Simulation summary

Compound	Symmetry	Case	Functional	Remark	Result	experimental value
monoclinic GeN3Cl	#11	using the PbN3Cl cell parameters	DFT (PBEsol)	-	lowest optical phonon at the zone centre (negative if imaginary) -138.2 cm⁻¹; mean electronic relative permittivity 4.818; long-wavelength refractive index (mean over directions) 2.195	-
rhombohedral V2PdC	#166	-	r2SCAN meta-GGA	-	nearest neighbours (V–C) 1.99 Å; nearest neighbours (V–Pd) 2.74 Å	-
FrAuSe	Cmcm	(100) surface, 7.3 Å film	DFT (PBEsol)	-	surface ionization energy 4.2 eV	-
orthorhombic zinc tantalate	-	-	HSE06 hybrid DFT	-	calculated least direct gap 4.73 eV; calculated band gap with spin-orbit coupling 4.61 eV; calculated least direct gap with spin-orbit coupling 4.67 eV	band gap = 4.36 eV
monoclinic ordered In0.5Ga0.25Al0.25Sb0.5As0.25P0.25	#8	-	HSE06 hybrid DFT	-	volume 28 Å³/atom	-
monoclinic MgCd2Te3	#9	-	r²SCAN with spin–orbit coupling	-	undoped Seebeck coefficient (900 K) -565 μV/K	-
CuNiSbS3	P212121	interstitial S	r²SCAN with HSE06 band edges	further charges may be stable	transition level above valence band (0/-2) 1.42 eV; transition level below conduction band (0/-2) 0.00 eV	-
rhombohedral Ni3InSnS2	#166	-	r2SCAN meta-GGA	the magnetic order is undecided	largest atomic moment 0.07 μB; magnetisation 0.03 T; size of the spin polarisation at Fermi level 8 %; lead of parallel spins over the best other order 0.0 meV per magnetic atom	-
HfCo4Ni	F-43m	-	r²SCAN with spin–orbit coupling	-	spin magnetisation 1.03 T	-
trigonal TiMo2	#164	spin-orbit: if heavy	anisotropic Eliashberg theory in r²SCAN	-	superconducting temperature by anisotropic Eliashberg theory in r2SCAN, with any correction for spin-orbit coupling 2.3 K	-
tetragonal Y2RhIr4Ge3	#115	-	r2SCAN meta-GGA	-	reflectance (450 nm) 50 %; reflectance (550 nm) 51 %; reflectance (633 nm) 53 %; reflectance (650 nm) 55 %	-
AgB4O6F	C2	electrons	HSE06 with spin–orbit coupling	-	highest power factor over relaxation time (300 K) 3.4 ×10¹⁰ W/(m K² s); highest power factor over relaxation time (600 K) 9.4 ×10¹⁰ W/(m K² s); highest power factor over relaxation time (900 K) 17 ×10¹⁰ W/(m K² s)	-
monoclinic K2RuCl4F2	#12	-	r2SCAN meta-GGA	-	volume 22 Å³/atom	-
Cd3HgSeTe3	R3m	-	Stillinger-Weber (force field)	-	volume 32 Å³/atom	-
Y2Ni2In	P4/mbm	-	r2SCAN meta-GGA	-	nearest neighbours (Ni–Ni) 2.43 Å; nearest neighbours (Y–Ni) 2.82 Å; nearest neighbours (Ni–In) 2.95 Å	-
tetragonal SrBe2N2	#140	temp. 300 K	r2SCAN meta-GGA	-	lattice thermal conductivity 16 W/(m K); isotopically pure lattice thermal conductivity 16 W/(m K); lattice thermal conductivity in 100 nm grains 11 W/(m K); lattice thermal diffusivity 7.1 mm²/s; isochoric heat capacity 2.18 MJ/(m³ K); heat capacity weighted anharmonic linewidth percent of frequency 1.2	-
P-3m1 MgCl2(0001) on R-3m BaTiF6(11-20)	-	-	r²SCAN+rVV10	-	work of separation 0.16 J/m²; shortest distance across 2.93 Å; interface dipole -0.05 eV	-
tetragonal Al2MoO6	#136	-	PET-MAD-S 1.6 (machine-learned potential)	-	lowest optical phonon at the zone centre (negative if imaginary) 73.34 cm⁻¹	-
orthorhombic KFeBr3	#62	-	r²SCAN+U+rVV10	-	hole mass (along b) 1.7 m_e; hole mass (along a) 4.4 m_e	-
monoclinic Ag2CuNiF6	#14	-	r²SCAN+U	-	nearest neighbours (Cu–F) 1.91 Å; nearest neighbours (Ni–F) 1.98 Å; nearest neighbours (Ag–F) 2.43 Å	-
hexagonal ZrTa2GaC2	#194	-	r2SCAN meta-GGA	-	volume 14 Å³/atom	-
Mg4Au5In	P4/mmm	-	r2SCAN meta-GGA	-	Poisson ratio 0.40; density 11 g/cm³; hydrostatic bulk modulus 88.7 GPa; longitudinal sound speed 3.21 km/s	-
monoclinic Sr2PbB3P3O15	#5	+1% strain applied along the [100] axis	DFT (PBEsol)	-	calculated smallest direct gap 5.176 eV	-
Sr6Lu2Al4O15	C2	-	r²SCAN shifted to the HSE06 gap	-	refractive index at 589 nm (along b) 1.79; refractive index at 589 nm (at 32° from c) 1.80; refractive index at 589 nm (at 31° from a) 1.81	-
Ca3Ga3TaSi2O14	P321	-	at 0 K, r²SCAN	-	largest clamped Pockels coefficient r 1.04 pm/V; largest clamped n³r over the permittivity along the field 0.29 pm/V; clamped n³r in the best direction 5.95 pm/V	-
pyrophyllite dehydroxylate (Al2Si4O11)	-	substitutional Cl impurity at the O site, 1a position with (x, y, z) = (0, 0, 0)	r²SCAN+rVV10 with HSE06 band edges	further charges may be stable	emission width at 300 K (hole capture at charge -1) 0.86 eV	-
orthorhombic YTiO3	-	-	PBEsol+U	-	electronic permittivity 5.11; ionic permittivity 14.6; refractive index 2.26; birefringence 0.058; reflectance below the gap 0.150; electronic polarisability 7.98 Å³ per formula unit	electronic permittivity = 3.8 (along b, 25 K, far-infrared ellipsometry)
monoclinic bromine	#12	-	r²SCAN+D3(BJ)	-	volume 34 Å³/atom	Br (Cmce): volume = 32.25 Å³/atom (80 K, diffraction)
cubic ThCuIn	#216	-	r2SCAN meta-GGA	-	colour CIELAB (L*) 76; colour CIELAB (a*) -3; colour CIELAB (b*) 4; colour CIELAB (C*) 5	-
tetragonal ordered AlAs0.5P0.5	#115	(001) surface plane, outermost layer half a plane of Al, subsurface P and, on the other side, outermost layer half a plane of Al, subsurface As	r2SCAN meta-GGA	-	mean surface energy 1.35 J/m²; empty surface states below conduction bottom 0.30 eV; mean tensile surface stress averaged over directions -0.2 N/m	-
orthorhombic Cs2Pd3S4	#69	-	r²SCAN with spin–orbit coupling	The undoped crystal's own electrons and holes change the coefficient by 10 μV/K or more up to 10¹⁸ per cm³ at 900 K, and the second set's often at heavier doping and lower temperature too. Those values hang on the gap, and on giving electrons and holes the same relaxation time. r2SCAN usually makes a gap too narrow. HSE06 gives these bands a gap of 2.35 eV	undoped Seebeck coefficient (a, 900 K) -655 μV/K; undoped Seebeck coefficient (b, 900 K) -747 μV/K; undoped Seebeck coefficient (c, 900 K) -501 μV/K	-
SrLaInO4	Pca21	In on La's site, in the growth that favours it most	r²SCAN with HSE06 band edges	-	formation energy with Fermi level in mid gap 0.93 eV	-